1. GaCsTe2 (space group I4/mcm, #140): r²SCAN+rVV10 volume 36 Å³/atom [lab value: GaCsTe2 (C2/c): volume 38.40 Å³/atom (diffraction)]
2. Al3HfMg4B4 (space group P-6m2, #187): r²SCAN, from the optical spectrum plasma energy of the free electrons 6.64 eV
3. LaVN2 (space group P4/mmm): GGA-PBE formation energy -1.1 eV/atom
4. TiNiS3 (space group C2/m, #12): r²SCAN formation energy -1.1 eV/atom
5. 3C-GaP: MS2 hole mass (harmonic mean over directions) 0.233 m_e [lab value: hole mass 0.6 m_e (cubic)]
6. In2SrCl4 (space group I-42d, #122): r²SCAN+rVV10 formation energy -1.8 eV/atom
7. WS2 (space group P63/mmc, #194), isolated sheet, 1 monolayer: MS2 (remark: doubtful: it includes the strain energy of another functional's geometry) cleavage energy -0.1 J/m2
8. SnYBr (space group P4/nmm, #129): r²SCAN formation energy -1.2 eV/atom
9. BaNa4Te2 (space group R3m, #160): r²SCAN+rVV10, from the optical spectrum plasma energy of the free electrons 1.94 eV
10. FeSi-type CoSi, under 1.5 GPa: HSEsol computed band gap 0.0 eV
11. InTlRb2Cl6 (space group Fm-3m, #225): HSE computed least direct gap 3.90 eV
12. NaPrCl4 (space group P3), temperature: 300: self-consistent phonons (a learned potential corrected by r²SCAN+rVV10, on DFT's structure as the potential relaxed it when warm) lowest static frequency in the superlattice at 300 K by SCPH in a potential corrected to r2SCAN 41 cm⁻¹, static frequency of the softest mode that doubles the cell at 300 K by SCPH in a potential corrected to r2SCAN 41 cm⁻¹, static frequency of the lowest optical mode at Γ at 300 K by SCPH in a potential corrected to r2SCAN 50 cm⁻¹, static frequency of the lowest optical mode at Γ, if it's polar, at 300 K by SCPH in a potential corrected to r2SCAN 50 cm⁻¹, anharmonicity σ at 300 K by SCPH in a potential corrected to r2SCAN+rVV10 0.26, volume at 300 K by SCPH in a potential corrected to r2SCAN 23.84 Å³ per atom
13. GaSm (space group Cmcm, #63): r²SCAN density 7.20 g/cm³, energy above competing phases -30 meV/atom, states at Fermi level 0.68 per eV per atom
14. TiZr2N3 (space group Immm, #71): DFT-LDA computed band gap 0.0 eV
15. RuLaN2 (space group P4/mmm, #123): r²SCAN magnetic moment 0.0 μB/atom
16. GaAlScN3 (space group P3m1, #156): GGA-PBEsol lowest optical phonon at the zone centre (negative if imaginary) 136.4 cm⁻¹, mean electronic relative permittivity 7.976, long-wavelength refractive index (mean over directions) 2.824
17. NiAs-type SnIr (space group P63/mmc, #194), -0.8% equibiaxial strain in (0001): DFT-LDA density of states within about 0.2 eV of the Fermi level 0.378 states/eV per atom, mean Fermi velocity 8.189 10⁵ m/s
18. RuPSe (space group P21/c, #14): r²SCAN density 7.12 g/cm³, cohesive energy 4.61 eV/atom [lab value: density 7.14 g/cm³ (arsenopyrite type, 298 K, X-ray density)]
19. Rh3Fe (space group I4/mmm, #139): r²SCAN volume 13 Å³/atom
20. alpha-GeTe, -3% equibiaxial strain in (0001): GGA-PBEsol elastic Debye temperature 253.7 K [lab value: unstrained GeTe (trigonal, distorted NaCl, R3m): Debye temperature 205 K (calorimetric, 3-D Debye fit to heat capacity, 50 K to room temperature)]
21. VTi5Sb2 (space group P-4m2, #115): r²SCAN density 6.40 g/cm³, energy above competing phases 24 meV/atom, cohesive energy 4.55 eV/atom, states at Fermi level 1.06 per eV per atom
22. NiLa (space group Cmcm, #63): r²SCAN density 7.22 g/cm³, energy above competing phases -16 meV/atom, cohesive energy 4.56 eV/atom, states at Fermi level 0.79 per eV per atom
23. Mn2LaAs2 (space group I4/mmm, #139): GGA-PBE largest atomic moment 3.10 μB, magnetisation 0.00 T, size of the spin polarisation at Fermi level 0.0 %, lead of parallel spins over the best other order -17 meV per magnetic atom
24. AlInPd5 (space group P4/mmm, #123): r²SCAN volume 16 Å³/atom